NPdSr [P4<sub>2</sub>/mmc] by PET-MAD, harmonic, on a structure that the potential relaxed and DFT didn't → first phononic band gap edge ratio from a machine-learned interatomic potential (upper/lower, 1 when there is no gap) 1.09, vibrational zero-point energy calculated with a machine learning force field 46.5 meV/atom, vibrational contribution to the entropy at T = 298 K (ML potential) 88.8 J/(mol K)
rock-salt rubidium bromide (RbBr) [Fm-3m] by PBE → direction-averaged CLTE at room temperature 43.62 ×10⁻⁶ K⁻¹, average Grüneisen parameter at room temperature 1.637, C<sub>p</sub>(300 K) 52.64 J/(mol K), entropy at 298.15 K 111.60 J/(mol K) [experiment: linear thermal expansion coefficient = 38.9 10⁻⁶/K (NaCl type), Grüneisen parameter = 1.37 (298.15 K, thermodynamic), heat capacity = 52.8 J/(mol K) (298.15 K, evaluated compilation), standard entropy = 110 J/(mol K) (298 K)]
MgYb<sub>3</sub> [Pm-3m] by PBEsol, quasi-harmonic to first order, at constant pressure → C<sub>p</sub> at room temperature (PBEsol) 104.8 J/(mol K)
Ba<sub>2</sub>BiF [Cmcm] by PET-MAD, harmonic (on a structure that the potential relaxed and DFT didn't) → first phononic band gap edge ratio from a machine-learned interatomic potential (upper/lower, 1 when there is no gap) 1.22, vibrational zero-point energy calculated with a machine learning force field 20.8 meV/atom, vibrational contribution to the entropy at T = 298 K (ML potential) 181.2 J/(mol K), constant-volume heat capacity C<sub>V</sub> at 298 K (MLIP, harmonic approximation) 96.4 J/(mol K)
LiO<sub>6</sub>SbSr<sub>3</sub> [R-3c], element: Sb by r2SCAN, harmonic → ω<sub>upper</sub>/ω<sub>lower</sub> of the lowest phonon gap (r2SCAN, 1 if none) 1.11, vibrational zero-point energy at the r²SCAN level 54.9 meV/atom, r2SCAN vibrational entropy at 298 K 258 J/(mol K), average vibrational frequency of Sb (r2SCAN) 246 1/cm, ⟨F⟩_Sb (r²SCAN) 617 N/m, RMS displacement of Sb along one axis at 0 K (r2SCAN) 0.0291 Å
AsFeNb [F-43m] by PBEsol → direction-averaged CLTE at room temperature 6.394 ×10⁻⁶ K⁻¹, average Grüneisen parameter at room temperature 1.606, C<sub>p</sub>(300 K) 67.86 J/(mol K), entropy at 298.15 K 75.03 J/(mol K)
AsCu<sub>2</sub>Dy<sub>2</sub> [P6<sub>3</sub>/mmc] by PET-OMat, quasi-harmonic to first order, at constant pressure, on a structure that the potential relaxed and DFT didn't → C<sub>p</sub> at room temperature (MLIP) 121.0 J/(mol K)
GeMgTh [I4/mmm] by PBEsol, harmonic, at constant volume → harmonic C<sub>v</sub>(298 K) from PBEsol 71.1 J/(mol K)
Al<sub>2</sub>Be<sub>2</sub>Y [I4/mmm] by PBEsol, quasi-harmonic to first order, at constant pressure, with the electrons' part, if any → C<sub>p</sub> at room temperature (PBEsol) 104.5 J/(mol K)
BHRh<sub>2</sub> [P6<sub>3</sub>/mmc] by a learned potential, harmonic, on a structure that the potential relaxed and DFT didn't → first phononic band gap edge ratio from a machine-learned interatomic potential (upper/lower, 1 when there is no gap) 1.42, vibrational zero-point energy calculated with a machine learning force field 65.8 meV/atom, vibrational contribution to the entropy at T = 298 K (ML potential) 81.6 J/(mol K)
B2 ZrRu [Pm-3m] by PBEsol → direction-averaged CLTE at room temperature 6.445 ×10⁻⁶ K⁻¹, average Grüneisen parameter at room temperature 1.649, C<sub>p</sub>(300 K) 47.94 J/(mol K), entropy at 298.15 K 63.40 J/(mol K)
LaRu<sub>2</sub>Si<sub>2</sub> [I4/mmm] by a learned potential, quasi-harmonic to first order, at constant pressure, on a structure that the potential relaxed and DFT didn't → C<sub>p</sub> at room temperature (MLIP) 111.5 J/(mol K)